Computed values

tetragonal Ga₆MgY (P4/mmm)
functional: DFT-r2SCAN
average volume per atom: 18.4 Å3/atom

TiO2-II (Pbcn), +1.2% uniaxial strain along [010]
functional: SevenNet-0 (machine-learned potential)
average volume per atom: 10.5 Å3/atom
lab value: unstrained TiO2 (P42/mnm): volume 10.41 Å³/atom (diffraction)